First-principles data

Sr₂Ni₂Cu₁₅ (R3̄m) | r2SCAN | N_4d(E_F) of Sr in states/(eV·Sr atom) 0.37 | N_3d(E_F) of Ni in states/(eV·Ni atom) 0.92 | N_3d(E_F) of Cu in states/(eV·Cu atom) 0.093
kesterite Cu₂ZnGeTe₄(001) grown on hexagonal indium nitride (112̄0) | r²SCAN+rVV10 with HSE06 band edges | valence band discontinuity ΔE_v (positive if higher in Cu₂ZnGeTe₄) 0.72 eV | conduction band discontinuity ΔE_c (positive if higher in Cu₂ZnGeTe₄) 0.43 eV
spinel Lu₂MgSe₄, T/K = 300 | r²SCAN+rVV10 | median mean free path (MFP) of heat-conducting phonons 140 nm | median velocity of the phonons responsible for heat conduction 1.9 km s⁻¹ | κ-weighted median phonon relaxation time 57 ps
C₂H₄CuN₈O₂ (P1̄) | r²SCAN+rVV10 | conduction-band effective mass 5.40 m0
AgIn₃P₂Te₂ (P4̄m2) | r²SCAN+rVV10 (remark: without LO-TO splitting) | maximum zone-center phonon frequency (no LO-TO splitting) 310 cm^-1
Cs₂PbPdF₆ (Fm3̄m) | r2SCAN | E_hull 20 meV atom⁻¹ | atomisation energy per atom 3.77 eV per atom | D_calc 5.92 g/cm^3 | DFT+SOC formation energy -2.381 eV per atom
chromium monosilicide (CrSi) (P2₁3) | PBEsol | volume per atom 11.8 Å^3/atom [expt.: volume = 12.33 Å³/atom (diffraction)]
SnSb3Se6 (P21/m) | HSE06 | calculated fundamental gap including spin–orbit effects 0.00 eV
Co₂Ni₄Si₃ (Pnma) | r2SCAN | volume per atom 10.5 Å^3/atom
Li₂CuBr₂Cl (Cmc2₁) | r²SCAN + spin-orbit coupling | spin-splitting energy ΔE (VB) 17 meV | coefficient α of the SOC-induced valence-band spin splitting 0.12 eV Å | spin splitting of the conduction band 0.00 meV
iridium(110) contact to single-layer lead iodide | r²SCAN+rVV10 (remark: the sheet didn't stay whole) | W_ad (unrelaxed) 1.228 J m-2 | interlayer distance 2.50 Å | work function Φ of the contact 4.997 eV
Ca2MgPd3Ga4 (P-4m2) | r2SCAN | unscreened plasma energy of the conduction electrons 5.44 eV | smallest eigenvalue of the unscreened plasma frequency tensor 3.71 eV | first (lowest) plasmon energy 12.67 eV | plasmonic figure of merit −ε′/ε″ at 633 nm 1.9 | solar-weighted absorptance of an optically thick sample 24 % | visible light transmittance of a 10 nm film 44 %
Sc₆Te₄S (C2/m) | PET-OMat-S (machine-learned potential) | G_H 28.48 GPa | VRH Young's modulus 72.31 GPa | maximum phonon frequency at Γ (simulation cell) 367.8 cm^-1 | Hill-averaged Poisson ratio 0.270 | isotropic aggregate V_P 4.285 km s⁻¹ | S-wave velocity of the polycrystalline material 2.406 km s⁻¹
RuNF₂ (C2/m) | r²SCAN+rVV10 | D_calc 5.61 g/cm^3 | decomposition energy ΔE_d (compound minus competing phases) -33 meV atom⁻¹ | atomisation energy per atom 4.61 eV per atom
Sc₂MgInN (P4/mmm) | r2SCAN (remark: metallic, and in good metals electrons carry most of the heat) | K/G 1.24 | longitudinal elastic wave velocity (v_l) 6.76 km s⁻¹ | S-wave velocity V_S 4.21 km s⁻¹ | average sound speed v_avg 4.64 km s⁻¹ | T_D 535 K | minimum lattice thermal conductivity κ_min 1.3 W/m·K
YCoH4 (Cmcm) | r2SCAN | density-of-states mass of conduction electrons 1.3 m0 | effective density of states in the conduction band at 300 K 3.6e+19 per cm³ | energy difference from the first conduction band to the next with the same spin 0.31 eV | effective mass (holes) 0.31 m0 | hole density-of-states effective mass 0.31 m0 | effective density of states for holes at T = 300 K 4.4e+18 per cm³
SrAgSF (P4/nmm) | r2SCAN | ab-plane effective electron mass 0.36 m0 | electron effective mass along the c axis 0.53 m0
CaLa₂Cu₉ (R3̄m) | r2SCAN | mean Bader charge on calcium atoms 1.40 e | mean Bader charge on lanthanum atoms 1.12 e | mean Bader charge on copper atoms -0.41 e
a-S-As-Ge (15 at.% As and 6 at.% Ge, balance S) | r²SCAN+rVV10 (remark: a learned potential made the glass; this method failed its lab check; its conductivities tend to be low) | thermal conductivity at 100 K from Allen-Feldman theory 0.143 W/m·K | thermal conductivity at 150 K from Allen-Feldman theory 0.155 W/m·K | thermal conductivity at 200 K from Allen-Feldman theory 0.161 W/m·K | thermal conductivity at 250 K from Allen-Feldman theory 0.164 W/m·K | thermal conductivity at 400 K from Allen-Feldman theory 0.168 W/m·K | thermal conductivity at 500 K from Allen-Feldman theory 0.169 W/m·K
Ga₃AlO₆ (R3) | r2SCAN | calculated E_gap 4.20 eV [expt.: Al0.5Ga1.5O3 (alloy, monoclinic beta, C2/m): band gap = 5.15 eV (film, XPS energy loss onset)]
Ba2SrAl2As4 (C2/m) | HSE06 + spin-orbit coupling | intrinsic thermopower at 600 K -242 μV K⁻¹ | intrinsic thermopower at 900 K -189 μV K⁻¹
Ca₃TbTi₄O₁₂ (Pm) | HSE06 (remark: 4f levels left out) | calculated E_gap 0.00 eV
Na₃MgIn₃Cl₈ (R3̄m) | HSE06 | calculated min. direct gap 3.48 eV | calculated fundamental gap including spin–orbit effects 3.06 eV
yttrium orthoniobate (YNbO₄) (I4₁/amd) | r2SCAN | hole eff. mass (directional harmonic avg.) 1.539 m0 | G_H 44.89 GPa | VRH Young's modulus 121.4 GPa | elastic stiffness coefficient c11 242.0 GPa | elastic stiffness coefficient c12 69.38 GPa
TiRhPtIn (101) (I4̄m2), terminated by Ti over Rh and, on the other side, terminated by Pt over In | r2SCAN | avg. surface energy γ_s 1.93 J m-2 | average isotropic surface stress (positive = tensile) 1.1 N/m
Ti₆C₅, thin film exposing the (110) face, ≈9 Å thick, Ti → Nb substitution at the outermost Ti sites | PBEsol | mean NN distance 2.030 Å | thickness between the outermost atoms 7.792 Å | substituent–host nearest-neighbor distance in the film 1.972 Å
BaLaCoO₄ (I4mm) | MACE-MPA-0 (machine-learned potential) | G_H 40.05 GPa | VRH Young's modulus 104.2 GPa | elastic stiffness coefficient c11 126.8 GPa | elastic stiffness coefficient c12 73.81 GPa | elastic stiffness coefficient c13 64.26 GPa | elastic stiffness coefficient c33 124.7 GPa
BaYB₁₂ (Fm3̄m) | r2SCAN | electric field gradient (EFG) V_zz at barium nuclei 0.00 ×10²¹ V/m² | electric field gradient (EFG) V_zz at yttrium nuclei 0.00 ×10²¹ V/m² | electric field gradient (EFG) V_zz at boron nuclei -1.08 ×10²¹ V/m² | η_Q(B) 0.18 | absolute value of eQV_zz/h at the boron nucleus 1.06 MHz | highest nuclear quadrupole resonance frequency of boron 0.533 MHz
Ni2VGe (P4/mmm) | r²SCAN + spin-orbit coupling | orbital moment per Ni atom (M ∥ c) 0.036 μB | orbital moment μ_L of Ni for spins parallel to the a axis 0.024 μB
TaIrCoNi (I4̄m2) | r2SCAN | calculated E_gap 0.00 eV
Cu₃RuO₆ (R3̄) | r²SCAN+U | product of resistivity and electron mean free path along the least favourable axis 182 ×10⁻¹⁶ Ω m² | transport spin polarization P_t -100 %
NiPd₁₄Pt (Amm2) | r2SCAN | first-neighbor distance r(Ni–Pd) 2.72 Å | Pd–Pd nearest-neighbor distance 2.73 Å | first-neighbor distance r(Pd–Pt) 2.73 Å